First-principles data

compound	space group	system	method	remark	mean atomic volume [Å³ per atom]	measured
Ti6C5	C2/m	-	r2SCAN meta-GGA	-	11.1	-
BaP$_{2}$Ti	C2/m, no. 12	-	r2SCAN meta-GGA	-	25.1	-
F$_{4}$LiOW	P4/n, no. 85	-	r2SCAN+U	-	12.7	-
Ba2CaCu2HgO6	P4/mmm	-	r2SCAN meta-GGA	-	16.0	-
Cl$_{6}$IrLiRb$_{2}$	I4/m, no. 87	-	HSE12s	doubtful	24.5	-
Pd2AuZn5	I4/mmm	-	r2SCAN meta-GGA	-	14.5	-
α-Al$_{2}$O$_{4}$Sr	-	-	BLYP	-	14.5	volume 13.71 Å³/atom (diffraction)
YTa7O19	P-6c2	-	HSE06 hybrid DFT	-	12.3	-
SrTl	Pm$\bar{3}$m, no. 221	-	r2SCAN meta-GGA	-	33.6	volume 32.58 Å³/atom (diffraction)
NbNi$_{2}$Si$_{2}$	Fmmm, no. 69	-	SevenNet-0 (machine-learned potential)	-	13.2	-
Ag$_{2}$SiTe$_{4}$Zn	I$\bar{4}$, no. 82	-	r2SCAN+rVV10	-	29.3	-
Cr$_{4}$N	Cmmm, no. 65	-	SCAN+rVV10	-	10.2	-
Fr$_{2}$NbO$_{4}$Tl	I$\bar{4}$, no. 82	-	r2SCAN meta-GGA	-	25.1	-
skutterudite CoAs3	Im-3	-	r2SCAN meta-GGA	-	17.2	volume 17.20 Å³/atom (diffraction)
F$_{6}$FeRe	C2/m, no. 12	-	r2SCAN+U	-	14.3	-
YGe3	Cmcm	+1% uniaxial strain along [010]	CHGNet 0.3.0 (machine-learned potential)	-	21.2	-
Al$_{4}$InPSb$_{4}$	I$\bar{4}$, no. 82	at p = 0.5 GPa	HSE06 hybrid DFT	-	27.9	-
Cu$_{3}$Se$_{2}$	R32, no. 155	-	HSE06 hybrid DFT	-	17.1	Cu3Se2 (P-421m): volume 17.54 Å³/atom (diffraction)
C$_{14}$H$_{14}$B$_{2}$CuN$_{2}$O$_{8}$S$_{4}$	P$\bar{1}$, no. 2	-	r2SCAN+rVV10	-	10.7	volume 11.39 Å³/atom (298 K, diffraction)
NbP	P6$_{3}$/mmc, no. 194	-	r2SCAN+rVV10	-	15.9	-
Sr6Se2TeS3	Cm	-	PET-OMAD-S (machine-learned potential)	-	29.1	-
BaGeN$_{2}$	Cmce, no. 64	-	r2SCAN meta-GGA	-	16.6	-
KNbO$_{3}$	P4mm, no. 99	-	PET-MAD-S 1.6 (machine-learned potential)	-	13.1	volume 12.98 Å³/atom (diffraction)
S$_{3}$SeSn$_{2}$TaTe$_{2}$	Cm, no. 8	-	rev-vdW-DF2	-	26.3	-